Simulation summary

compound  space group  functional  result  experimental value
TaV2N3  P-6m2  r2SCAN  shear elastic modulus 258.8 GPa; Young modulus 622 GPa  -
Fe2Ge  No. 57  r2SCAN  density ρ 8.46 g/cc; E_coh per atom 4.28 eV per atom  -
LiFeF4  No. 18  r2SCAN+U  density ρ 3.54 g/cc; decomposition energy (negative if stable) 3 meV/atom  -
BeMnAl2O6  No. 2  r2SCAN+U, at 300 K with vibrations  atomic volume at 300 K with phonon contributions (r2SCAN+U) 8.60 Å³/atom  -
Ga3Al3As5Sb  No. 8  HSE06@PBE  calculated band gap 1.3 eV  -
Pb2Ti4O9F2  No. 12  r2SCAN  E_form -3.0 eV per atom  -
HfTiBi  No. 139  HSE06  calculated band gap 0.0 eV  -
alpha-sodium cobalt oxide  -  PBEsol  lowest q = 0 optical phonon frequency ν_opt (minus sign if imaginary) 197.8 cm⁻¹; average κL at 300 K 35.12 W/m-K; lattice thermal conductivity perpendicular to the c axis at 300 K 46.18 W/m-K; average lattice thermal conductivity of the isotopically pure crystal at 300 K 35.14 W/m-K  thermal conductivity = 37 W/(m K) (in the basal plane, 300 K)